ordered Hf0.5Zr0.5Co2Si (No. 156) / r2SCAN meta-GGA / K0 216 GPa
Hg2P2Se6 (No. 15) / r2SCAN+rVV10 / K0 26 GPa; vs measured: bulk modulus 29.7 GPa (synchrotron powder XRD in a diamond anvil cell at room temperature)